When Ga2AlAsSe2S (space group Cm) is calculated with r2SCAN+rVV10, the D_calc is 4.39 g/cc and the cohesion energy is 3.77 eV atom⁻¹. When AgAu2Zn6 (space group C2/m) is calculated with r2SCAN meta-GGA, the DOS at the Fermi level (SOC included) is 0.23 per eV per atom. We ran r2SCAN meta-GGA on ZnBeSe2 (space group Pmn21) (at 300 K) and found that its upper cut-off frequency enclosing 50% of the integrated spectral thermal conductivity κ(ω) is 49 cm-1 and its upper cut-off frequency enclosing 90% of the integrated spectral thermal conductivity κ(ω) is 128 cm-1. We ran DFT (PBEsol) on In4Pd4BiSb3 (space group P-43m) and found that its B_0 is 92 GPa. We ran r2SCAN+D3(BJ) on ordered Mg0.5Cd0.5BeSe2 (space group P3m1) and found that its V/N is 22 Å³ per atom. We ran r2SCAN+U on NaTlNpCl6 (space group P-31c) and found that its ΔE_f is -1.9 eV atom⁻¹. When ZrBeGe (space group P63/mmc) is calculated with r2SCAN meta-GGA, the computed energy band gap is 0.0 eV. We ran r2SCAN+SOC on LaCuS2 (space group P3m1) and found that its V/N is 23 Å³ per atom. In the lab, LaCuS2 (P21/c) shows a volume of 20.86 Å³/atom (diffraction).